First-principles data

| compound | symmetry | system | functional | volume per atom [Å3/atom] | observed |
|---|---|---|---|---|---|
| GaAlO3 | R3m | +1% biaxial strain in the (0001) plane | PET-OMat-S+D3(BJ) (machine-learned potential) | 10.4 | - |
| NaIn4Pb3 | P-6m2 | - | r2SCAN meta-GGA | 28.2 | - |
| SbAsSSeI2 | P21 | 2 + 2 superlattice | PBE+D3(BJ) | 28.7 | - |
| TaRhCo2 | P4/mmm | - | SevenNet-l3i5 (machine-learned potential) | 13.1 | - |
| BaThTe4 | Cmcm | - | r2SCAN+rVV10 | 37.0 | - |
| KNaPtAs2 | Cmcm | - | r2SCAN meta-GGA | 24.6 | - |
| wurtzite SiGe | P63mc | -2.4% biaxial strain in the (0001) plane | r2SCAN meta-GGA | 20.4 | - |
| B2 CoAl | Pm-3m | at 3 GPa | DFT-LDA | 10.7 | - |
| KCu2NbS4 | Ama2 | - | r2SCAN meta-GGA | 23.6 | - |
| hcp Sn | P63/mmc | - | r2SCAN meta-GGA | 27.0 | Sn (I41/amd): volume 27.06 Å³/atom (298 K, diffraction) |
| K2FeCl6 | I4/mmm | - | GGA-PBE | 26.6 | - |
| Mg2La | Fd-3m | - | GGA-PBEsol | 27.2 | volume 28.14 Å³/atom (diffraction) |
| RhBiPo | P213 | - | r2SCAN+rVV10 | 24.6 | - |
| AcTeS | I4/mmm | - | r2SCAN meta-GGA | 29.6 | - |
| SrBiO3 | R3 | - | r2SCAN meta-GGA | 15.8 | SrBiO3 (P21/c): volume 15.38 Å³/atom (diffraction) |
| hcp rhenium | - | at 2 GPa | PET-OMAD-S (machine-learned potential) | 14.5 | Re (P63/mmc) at ambient pressure: volume 14.71 Å³/atom (diffraction) |
| Mo2PtCu | P4mm | - | r2SCAN meta-GGA | 14.7 | - |
| Co3Pt4Ga | P4/mmm | - | r2SCAN meta-GGA | 13.7 | - |
| CuSbPoI2 | P3m1 | - | HSE06+D3 | 32.4 | - |
| Bi2GeTe4 | R-3m | - | r2SCAN+rVV10 | 32.8 | volume 29.61 Å³/atom (diffraction) |
| Ni3In2Se2 | R-3m | - | r2SCAN meta-GGA | 17.1 | - |
| zircon-type lutetium phosphate | I41/amd | - | GGA-PBEsol | 11.5 | volume 11.44 Å³/atom (298 K, diffraction) |
| TmPtOS2Cl | P-3m1 | - | vdW-DF-cx | 18.5 | - |
| MnRh2Se4 | Cm | - | r2SCAN+rVV10 | 18.5 | - |
| zinc-blende SnGe | - | - | r2SCAN+D3(BJ) | 28.3 | - |
| Cs3SnF5 | Cmc21 | - | r2SCAN+rVV10 | 23.9 | - |
| PtCu3 | Pm-3m | - | GGA-PBE | 13.0 | - |
| anatase titanium dioxide | I41/amd | +2% biaxial strain in the (001) plane | GFN1-xTB (tight binding) | 10.3 | unstrained TiO2 (I41/amd): volume 11.17 Å³/atom (diffraction) |
| Mo2S3Se | P3m1 | -1.5% uniaxial strain along [1-100] | MACE-MPA-0+D3(BJ) (machine-learned potential) | 18.2 | - |
| Li2CuF4 | P2/c | - | r2SCAN meta-GGA | 10.2 | - |
| thallium indium disulfide-II | - | - | r2SCAN+rVV10 | 23.8 | volume 23.39 Å³/atom (diffraction) |
| TiNiSb | F-43m | - | optB88-vdW | 17.7 | volume 16.92 Å³/atom (diffraction) |